r2SCAN+rVV10 gives triclinic molybdenum nitride trichloride (P-1, No. 2) a V/N of 24.5 Å3/atom. Experiment gives MoNCl3 (P-1) a volume of 24.49 Å³/atom (diffraction).